First-principles data

SrAu2S2 in I41/amd / r2SCAN+rVV10 / vibrational free energy (50 K) 27 meV/atom / vibrational free energy (100 K) 19 meV/atom / vibrational free energy (200 K) -9 meV/atom / vibrational free energy (298 K) -47 meV/atom / vibrational free energy (600 K) -207 meV/atom / vibrational free energy (1000 K) -479 meV/atom
La12InSn3 in P4/mmm, tetragonal / DFT (r2SCAN) / elastic constant (C11) 64.1 GPa / elastic constant (C12) 27.4 GPa / elastic constant (C13) 27.4 GPa / elastic constant (C33) 63.0 GPa / elastic constant (C44) 30.3 GPa / elastic constant (C66) 29.9 GPa
Ca6HfS8 in Fm-3m, cubic, at 300 K / DFT (r2SCAN) / median free path (heat carriers) 26 nm / median speed (heat carriers) 2.7 km/s / median lifetime (heat carriers) 11 ps
MgNiPt2O6 in Cmmm, orthorhombic, at 600 K / r2SCAN+U / cubic forces at classical thermal displacements percent of harmonic 17 / four phonon percent of heat carrying phonons scattering 16 / tunnelling percent of conductivity 3
Rb2ThF6 in P-62m, hexagonal, Pr-for-Th substitution / r2SCAN with HSE06 band edges (remark: further charges may be stable) / zero phonon line (electron capture at charge 0) 6.02 eV / relaxation energy (electron capture at charge 0) 2.75 eV / mean phonon energy (electron capture at charge 0) 45 meV / lower bound on the Huang Rhys factor (electron capture at charge 0) 60.8 / classical barrier to nonradiative capture (electron capture at charge 0) 0.97 eV / emission peak if radiative (electron capture at charge 0) 3.27 eV
Y2Sc2BiSb in I4mm, tetragonal / r2SCAN+rVV10 / site moments (Sc) 0.64 μB / site moments (Bi) -0.03 μB / site moments (Sb) -0.04 μB
CoPa2ZrS5 in Cmc2_1, orthorhombic / DFT (r2SCAN) / mean Bader charge (Co) 0.18 e / mean Bader charge (Pa) 1.98 e / mean Bader charge (Zr) 1.88 e / mean Bader charge (S) -1.20 e
Mg2TaPt3Sb3 in Cc, monoclinic / r2SCAN shifted to the HSE06 gap / computed onset above band gap 0.12 eV / onset of direct absorption at 10 per μm 1.15 eV / direct absorption at 589 nm 31 per μm / efficiency of an ideal solar cell 0.5 μm thick by direct absorption 11.3 %
CrRu2 in C2/m / DFT (r2SCAN) / volume 12.9 Å³ per atom
Ni2Cr2Ge2O9 in P-3c1, temperature: 300 / hybrid DFT (HSE06) (remark: without scattering by spins) / lattice thermal conductivity in its best direction at 300 K by the Boltzmann equation in HSE06 23.20 W/(m K) / mean lattice thermal conductivity with one isotope of each element at 300 K by the Boltzmann equation in HSE06 22.11 W/(m K) / lattice thermal conductivity along a at 300 K by the Boltzmann equation in HSE06 20.82 W/(m K) / lattice thermal conductivity along b at 300 K by the Boltzmann equation in HSE06 20.82 W/(m K) / lattice thermal conductivity along c at 300 K by the Boltzmann equation in HSE06 23.20 W/(m K)
VFe2Ni3 in P4/mmm, tetragonal, +2.4% biaxial strain in the (001) plane, other dimensions held / MACE-MPA-0 (machine-learned potential) / energy relative to the unstrained cell 16.38 meV/atom / mean in-plane stress, positive in tension 8.824 GPa
BaPb(CO3)2 in C2/c, monoclinic / DFT (r2SCAN) / field gradient Vzz (C) 2.93 ×10²¹ V/m² / field gradient's asymmetry (C) 0.11
AlBSe3 in Cc, monoclinic / r2SCAN+D4 / net moment 0.00 μB per atom
MgPd2Ga in Fm-3m, cubic / DFT (r2SCAN) / lattice constant a 6.199 Å
Cr3Rh in Pm-3n, cubic, (111) facet, terminated by 3 Cr over Rh / DFT (r2SCAN) / work function 3.97 eV
nevskite (BiSe) in P-3m1, trigonal / GFN1-xTB (tight binding) / volume 26.7 Å³ per atom [experimental value: BiSe (Fm-3m): volume 26.87 Å³/atom (diffraction)]
ordered Sr0.25Ca0.75Te in Cmmm, orthorhombic, Nd-for-Ca substitution, site 2b at 0.5 0 0, in the growth that favours it most / r2SCAN+rVV10 with HSE06 band edges / formation energy with Fermi level at valence band top (charge +1) -1.64 eV / formation energy with Fermi level at valence band top (charge 0) 0.55 eV
wurtzite-stannite Cu2MnSiSe4, (110) facet, terminated by MnSe over CuSe, from the bulk band edges / hybrid DFT (HSE06) / surface electron affinity 3.61 eV
Cs2Zr7CBr18 in R-3, rhombohedral / r2SCAN+rVV10 / energy of formation -1.70 eV per atom
MnCr3Te8 in R-3m, rhombohedral / r2SCAN+rVV10 / nearest neighbours (Mn–Te) 2.69 Å / nearest neighbours (Cr–Te) 2.70 Å
BaAu2Ge2 in I4/mmm, tetragonal / linear response in r2SCAN / electron-phonon coupling λ 0.76
cubic CoSi2 (111) deposited on cubic CeO2 (111) / r2SCAN+rVV10 with HSE06 band edges (remark: this method failed a lab check: a barrier's change between two metals on one substrate) / electron barrier 0.740 eV / hole barrier 2.74 eV
Hf3Co2Zn3 in P-62m, hexagonal / DFT (r2SCAN) / shear modulus 44 GPa / Young's modulus 120 GPa
Fr3OI in P6_3/mmc, hexagonal / r2SCAN+rVV10 / energy above hull 0.0 meV/atom / density 6.53 g/cm³ / formation energy with spin-orbit coupling -1.440 eV/atom